DFT results

- Sc2RuCo in Fm-3m, #225: DFT (PBEsol) softest optical mode frequency at q = 0 (negative if unstable) 172.2 cm⁻¹, average linear thermal expansion coefficient at 300 K 9.324 ×10⁻⁶ K⁻¹, macroscopic Grüneisen parameter at 300 K 1.576, Cp(300 K) 95.56 J/(mol K), entropy (298.15 K) 119.28 J/(mol K)
- SrIn2GeSi in P3m1, #156: DFT (r2SCAN) E_hull 62 meV/atom, cohesion energy 3.36 eV/atom, DOS(EF) 0.08 per eV per atom, γ_band 0.95 mJ/(mol K²), theoretical density 5.26 g/cm^3
- Ba4SrPt in Cmcm, #63: DFT (r2SCAN) E_hull 35 meV/atom, cohesion energy 2.96 eV/atom, DOS(EF) 0.72 per eV per atom, γ_band 10.20 mJ/(mol K²), theoretical density 4.20 g/cm^3, DFT+SOC formation energy -0.336 eV/atom
- Ti4SbAs2P in P-3m1: DFT (r2SCAN) E_hull 93 meV/atom, cohesion energy 4.75 eV/atom, DOS(EF) 0.60 per eV per atom, γ_band 11.28 mJ/(mol K²), theoretical density 5.71 g/cm^3, DFT+SOC formation energy -0.952 eV/atom
- B2 LaMg in Pm-3m, #221, spin-orbit: if heavy: r2SCAN with the coupling to phonons r2SCAN electronic specific heat coefficient γ, including any spin-orbit correction 8.69 mJ/(mol K²); vs experiment: Sommerfeld coefficient = 6.8 mJ/(mol K²) (specific heat)
- face-centered cubic elemental lead: PBEsol+SOC superconducting gap spread 18 %, superconducting London penetration depth 36 nm, coherence length ξ 86 nm, Sommerfeld constant γ including the electron-phonon factor (1 + λ) 3.2 mJ/(K² mol of formula units), N_↑(EF) + N_↓(EF) 0.53 per eV per atom, Drude plasma energy 8.8 eV; vs experiment: Sommerfeld coefficient = 2.93 mJ/(mol K²) (low-temperature linear term, rough value), plasma energy = 7.36 eV (from a Drude fit to permittivity)
- Tl7SbH12 in Pm: DFT (r2SCAN) E_hull 59 meV/atom, cohesion energy 2.21 eV/atom, DOS(EF) 0.18 per eV per atom, γ_band 8.4 mJ/(mol K²), theoretical density 5.72 g/cm^3, DFT+SOC formation energy 0.053 eV/atom
- amorphous Si54Al23La18B5 oxide: r2SCAN+rVV10 (remark: a learned potential made the glass) vibrational entropy S_vib at 300 K 1.95 k_B per atom, zero-point vibrational energy 94.2 meV/atom
- BaNi2(PO4)2 in R-3: r2SCAN+U constant-volume heat capacity (Cv, 50 K) 34 J/(mol K), constant-volume heat capacity (Cv, 100 K) 91 J/(mol K), constant-volume heat capacity (Cv, 200 K) 173 J/(mol K), constant-volume heat capacity (Cv, 298 K) 221 J/(mol K), constant-volume heat capacity (Cv, 600 K) 285 J/(mol K), constant-volume heat capacity (Cv, 1000 K) 308 J/(mol K)
- MgNb2O4 in Pnnm, #58: r2SCAN, quasi-harmonic to first order, at constant pressure, with the electrons' part, if any constant-pressure heat capacity Cp at 300 K computed with the r2SCAN functional 128.8 J/(mol K)
- Pb2TcO4 in I4/mmm, #139: PBEsol+DMFT Sommerfeld parameter γ 15.456 mJ/(mol K²)
- 1T-cobalt ditelluride (CoTe2): r2SCAN+rVV10 constant-volume heat capacity (Cv, 50 K) 27.3 J/(mol K), constant-volume heat capacity (Cv, 100 K) 52.5 J/(mol K), constant-volume heat capacity (Cv, 200 K) 67.8 J/(mol K), constant-volume heat capacity (Cv, 298 K) 71.4 J/(mol K), constant-volume heat capacity (Cv, 600 K) 74.1 J/(mol K), constant-volume heat capacity (Cv, 1000 K) 74.4 J/(mol K); vs experiment: CoTe2 (Pnnm): heat capacity = 75.24 J/(mol K) (298.15 K, adiabatic-shield calorimetry)
- ScRh4In3 in I4/mmm: ab initio molecular dynamics (r2SCAN, at a learned potential's melting point) AIMD enthalpy change on melting 282.4 kJ/mol, solid-to-liquid volumetric change at the melting point 12.3 %, solid-phase volume Vs at the calculated Tm (AIMD) 17.58 Å³ per atom, AIMD liquid density at the calculated melting point 8.42 g/cm^3, atom-averaged self-diffusivity of the melt at the predicted melting point from first-principles molecular dynamics 2.2 10⁻⁵ cm²/s, electronic density of states at the Fermi energy, N(EF), in the molten state at the predicted melting temperature (ab initio MD) 0.68 per eV and atom
- Mg2GaBi in P4/mmm, #123: DFT (r2SCAN) E_hull 181 meV/atom, cohesion energy 2.21 eV/atom, DOS(EF) 0.30 per eV per atom, γ_band 2.80 mJ/(mol K²), theoretical density 5.92 g/cm^3, DFT+SOC formation energy -0.058 eV/atom
- Sc5In2Al in I4/mmm, #139: DFT (r2SCAN) E_hull 84 meV/atom, cohesion energy 3.96 eV/atom, DOS(EF) 0.60 per eV per atom, γ_band 11.36 mJ/(mol K²), theoretical density 4.49 g/cm^3
- Nd2Cu(SO4)2(TeO3)2 in P-1: DFT (r2SCAN) entropy of lattice vibrations at 50 K 40 J/(mol K), entropy of lattice vibrations at 100 K 128 J/(mol K), entropy of lattice vibrations at 200 K 296 J/(mol K), entropy of lattice vibrations at 298 K 430 J/(mol K), entropy of lattice vibrations at 600 K 727 J/(mol K), entropy of lattice vibrations at 1000 K 974 J/(mol K)
- AgGa9Al2 in C2/m, #12: DFT (r2SCAN) E_hull 120 meV/atom, cohesion energy 2.85 eV/atom, DOS(EF) 0.34 per eV per atom, γ_band 9.5 mJ/(mol K²), theoretical density 6.08 g/cm^3
- Sr4PtTi3O12 in P4/m, #83: DFT (r2SCAN) entropy of lattice vibrations at 50 K 28 J/(mol K), entropy of lattice vibrations at 100 K 112 J/(mol K), entropy of lattice vibrations at 200 K 290 J/(mol K), entropy of lattice vibrations at 298 K 434 J/(mol K), entropy of lattice vibrations at 600 K 740 J/(mol K), entropy of lattice vibrations at 1000 K 986 J/(mol K)
- iron pernitride (FeN2) in Pnnm, #58: PBEsol+DMFT Sommerfeld parameter γ 19.080 mJ/(mol K²)
- Cs5ThSe4 in C2/m: r2SCAN+rVV10 E_hull 88 meV/atom, cohesion energy 3.53 eV/atom, DOS(EF) 0.20 per eV per atom, γ_band 4.7 mJ/(mol K²), theoretical density 4.34 g/cm^3, DFT+SOC formation energy -1.427 eV/atom
- Y2Cu2Si3 in Cmcm, #63: DFT (r2SCAN) E_hull 41 meV/atom, cohesion energy 4.99 eV/atom, DOS(EF) 0.21 per eV per atom, γ_band 3.50 mJ/(mol K²), theoretical density 5.38 g/cm^3
- MgCd2Se2S in Cmc2_1, #36: r2SCAN+rVV10 entropy of lattice vibrations at 50 K 38.4 J/(mol K), entropy of lattice vibrations at 100 K 89.4 J/(mol K), entropy of lattice vibrations at 200 K 168.6 J/(mol K), entropy of lattice vibrations at 298 K 222.6 J/(mol K), entropy of lattice vibrations at 600 K 323.4 J/(mol K), entropy of lattice vibrations at 1000 K 399.6 J/(mol K)
- Sc3MnGa3Si2 in P-62m, #189: DFT (r2SCAN) E_hull 56 meV/atom, cohesion energy 4.30 eV/atom, DOS(EF) 0.47 per eV per atom, γ_band 9.90 mJ/(mol K²), theoretical density 4.99 g/cm^3
- Tl2GeS3 in P-1, #2: r2SCAN+rVV10 entropy of lattice vibrations at 50 K 64.8 J/(mol K), entropy of lattice vibrations at 100 K 124.2 J/(mol K), entropy of lattice vibrations at 200 K 205.2 J/(mol K), entropy of lattice vibrations at 298 K 259.2 J/(mol K), entropy of lattice vibrations at 600 K 359.4 J/(mol K), entropy of lattice vibrations at 1000 K 435.0 J/(mol K)